Task: estimate the r2SCAN, with independent particles result for Th2Se3 (thorium sesquiselenide) in Pnma.
Answer: film extinction coefficient at 365 nm 0.91 and n (film, λ = 365 nm) 3.33

Experiment gives GaHf2 (I4/mcm) a volume of 19.74 Å³/atom (diffraction).
Task: estimate the r²SCAN result for GaHf2 in P6_3/mmc.
Answer: atomic volume 19 Å³/atom

Q: What does r2SCAN with HSE06 band edges give for a crystalline ScZr gate on ZrO2, with 2 O/nm² at the interface (remark: a learned potential made the glass; doubtful)?
A: The φ_Bp is 4.386 eV.

Task: estimate the MACE-MPA-0 (machine-learned potential) result for Be3Hg3SeTe5 in P3m1.
Answer: bulk modulus K 47 GPa

Task: estimate the r²SCAN result for MnCu4Te4 in I-42m.
Answer: atomic volume 23 Å³/atom

Task: estimate the r2SCAN+rVV10 with HSE06 band edges result for a tetragonal CdAs2(110)/tetragonal CuBSe2(110) stack.
Answer: VBM of CdAs2 relative to CuBSe2 0.40 eV and CBM of CdAs2 relative to CuBSe2 -1.03 eV

Q: What does r²SCAN give for Co2MoB4 in Immm (remark: metallic, and in good metals electrons carry most of the heat)?
A: The Wiedemann–Franz electronic thermal conductivity at 300 K is 65 W m-1 K-1, the ratio of bulk modulus to shear modulus is 1.63, the compressional wave velocity is 8.83 km s⁻¹, the v_t is 5.13 km s⁻¹, the average sound velocity is 5.69 km s⁻¹, the Debye temperature is 844 K and the lower limit of lattice thermal conductivity is 2.6 W m-1 K-1.

Task: estimate the r²SCAN result for okayamalite (Ca2SiB2O7) (at a temperature of 600 K).
Answer: phonon thermal conductivity in the a direction inside one 100 nm grain 4.7 W m-1 K-1, grain-interior phonon thermal conductivity parallel to b at 100 nm grain size 4.7 W m-1 K-1 and c-axis κ_ph within one 100 nm crystallite 3.3 W m-1 K-1

Q: What does r²SCAN give for Ga3Rh4La2Ca in P-4m2?
A: The reflectance at 450 nm is 54 %, the reflectance at 550 nm is 55 %, the reflectance at 633 nm is 50 % and the reflectance at 650 nm is 49 %.

Q: What does r²SCAN give for Pt3P2 in C2/c?
A: The mean Bader basin volume V_Bader of Pt is 17.3 Å³ and the mean Bader basin volume V_Bader of P is 13.2 Å³.

Q: What does r2SCAN + SOC give for ScAgTe2 in P-3m1 (remark: The undoped crystal's own electrons and holes change the coefficient by 10 μV/K or more up to 10¹⁸ per cm³ at 300 K, up to 10¹⁹ at 600 K and up to 10²⁰ at 900 K, and the second set's often at heavier doping and lower temperature too. Those values hang on the gap, and on giving electrons and holes the same relaxation time. r2SCAN usually makes a gap too narrow. HSE06 gives these bands a gap of 0.52 eV)?
A: The thermopower S (undoped, a direction, 300 K) is 124 μV K⁻¹, the thermopower S (undoped, a direction, 600 K) is 53 μV K⁻¹, the thermopower S (undoped, a direction, 900 K) is 24 μV K⁻¹, the c-axis Seebeck coefficient α_c (undoped, T = 300 K) is -19 μV K⁻¹, the c-axis Seebeck coefficient α_c (undoped, T = 600 K) is -9 μV K⁻¹ and the c-axis Seebeck coefficient α_c (undoped, T = 900 K) is 60 μV K⁻¹.

Task: estimate the HSE result for ScTlSb2O8 in Cmmm.
Answer: computed band gap 2.7 eV